Calculated properties

## In2Ga5 intermetallic (C2/m)
r2SCAN results
reflectance at 450 nm: 84 %
reflectance at 550 nm: 84 %
reflectance at 633 nm: 83 %
reflectance at 650 nm: 83 %

## non-crystalline La2O3-doped SiO2 (9.3 mol% La2O3)
r2SCAN+rVV10 results
remark: a learned potential made the glass
ρ: 3.025 g/cc
elastic modulus (E): 67.580 GPa
average cation coordination: 4.440
bond length (mean): 1.845 Å
formation energy: -3.113 eV per atom

## Ca3PbS4 (P4/mmm), at 6 GPa
r2SCAN results
lowest zone-centre optic mode frequency (negative when imaginary): 52.65 1/cm

## LaRhAs (lanthanum rhodium arsenide) (I4_1md)
r2SCAN results
average vibrational frequency of the lanthanum atoms: 91 1/cm
average vibrational frequency of the rhodium atoms: 119 1/cm
average vibrational frequency of the arsenic atoms: 165 1/cm

## vacancy-ordered double perovskite Cs2TeCl6 (Fm-3m), at 300 K
r2SCAN+rVV10 results
median free path of the heat carriers: 7.4 nm
median group velocity of heat-carrying phonons: 1.4 km/s
median heat-carrier lifetime: 4.4 ps

## dicalcium stannate (Pbam), absolute temperature 600 K
r2SCAN results
cubic anharmonicity of the forces at classical thermal amplitudes as a percentage of the harmonic term: 23
percentage contribution of four-phonon processes to the scattering of heat-carrying phonons: 11
percentage contribution of tunneling to thermal conductivity: 10

## ZrMn6Sn6 intermetallic (P6/mmm)
r2SCAN results
largest local moment: 3.63 Bohr magnetons
magnetization: 0.00 T
unsigned degree of spin polarisation at E_F: 0.00 %
energy by which FM order is favored over the best competing order: -25 meV per magnetic atom
measured: ordered moment 2.11 μB (for Mn, at 2 K, by neutron diffraction)

## Ag2Cl3 (silver chloride) (C2/c)
r2SCAN+rVV10 results
mean atomic volume: 22.4 A^3/atom

## Cd3AsIBr2 (Pm)
r2SCAN+rVV10 results
minimum cadmium–arsenic bond distance d_min: 2.54 Å
minimum cadmium–bromine bond distance d_min: 2.71 Å
minimum cadmium–iodine bond distance d_min: 2.77 Å

## LiAg4F5 (I4), (101) surface
r2SCAN+rVV10 results
remark: may be polar
surface energy per unit area: 0.75 J/m2

## MnPt3O6 (manganese platinum oxide) (Cmmm)
PBEsol results
remark: not the ground state
formation enthalpy: -0.76 eV per atom

## Ni3V2O8 (Cmce)
r2SCAN+U results
remark: without LO-TO splitting
highest optical phonon frequency at Γ: 891 1/cm
measured: highest zone-centre phonon 885 cm⁻¹ (orthorhombic Kagome-staircase, powder, 300 K, FTIR transmission)

## WTe2/ZrSe2 van der Waals heterostructure
r2SCAN+rVV10 with HSE06 band edges results
remark: unreliable, as it has next to no gap; this method failed a lab check: barrier for holes
barrier height for holes going from ZrSe2 to WTe2: -1.10 eV

## ScPt12B6 (Cmc21)
r2SCAN results
formation enthalpy: -0.37 eV per atom

## RbVP2S7 (C2)
r2SCAN+rVV10 results
highest lattice vibrational frequency: 630 1/cm
frequency of the highest longitudinal optical (LO) mode at the Γ point: 626 1/cm
first moment of the normalized phonon density of states: 253 1/cm
Debye temperature from the first moment of the phonon density of states: 486 K
width of the largest phonon bandgap: 59 1/cm
E_ZPE: 47.1 meV atom⁻¹

## Mg2PbSiBi4 (I-4)
PET-OMat-S (machine-learned potential) results
lowest zone-centre optic mode frequency (negative when imaginary): 20.71 1/cm

## Pb3ZrTiSnO9 (Cm), -1.5% biaxial strain in the (010) plane
mBJ results
hole effective mass (harmonic mean over directions): 0.789 m₀

## Ba9Sc2Si6O24 (R-3)
r2SCAN results
static dielectric constant κ: 15.2

## Li2BaMg2Si2 (lithium barium magnesium silicide) (R-3m), (01-12) facet, terminated by half a plane of Ba over Li
r2SCAN results
Δz of surface Ba (positive away from the slab center): -0.27 Å

## Cd2MnS3 (cadmium manganese sulfide) (P6_3mc)
WC results
remark: not the ground state
net magnetic moment μ: 0.83 Bohr magnetons per atom

## MoGe (molybdenum germanide) (Cmcm)
LDA results
electronic DOS in a window of about ±0.2 eV centered on the Fermi energy: 0.597 states/eV per atom
mean magnitude of the group velocity on the Fermi surface: 3.590 10⁵ m/s

## V2CrIr9 (P4/mmm)
PBEsol+DMFT results
highest long-lived on-site d-electron moment in the paramagnetic (PM) phase: 1.428 Bohr magnetons
largest instantaneous d-electron local moment: 2.449 Bohr magnetons
effective mass enhancement: 1.668

## molybdic anhydride (Pc)
r2SCAN results
elastic stiffness C11: 58.4 GPa
elastic stiffness C12: -6.5 GPa
elastic stiffness C13: 17.3 GPa
elastic stiffness C22: 113 GPa
elastic stiffness C23: 38.2 GPa
elastic stiffness C33: 52.8 GPa

## W5Mo7 intermetallic (P2/m)
r2SCAN results
surface energy γ of the lowest-energy face in its most stable termination: 3.16 J/m2
work function ϕ of the energetically favoured termination of the easiest-to-form crystal face: 4.12 eV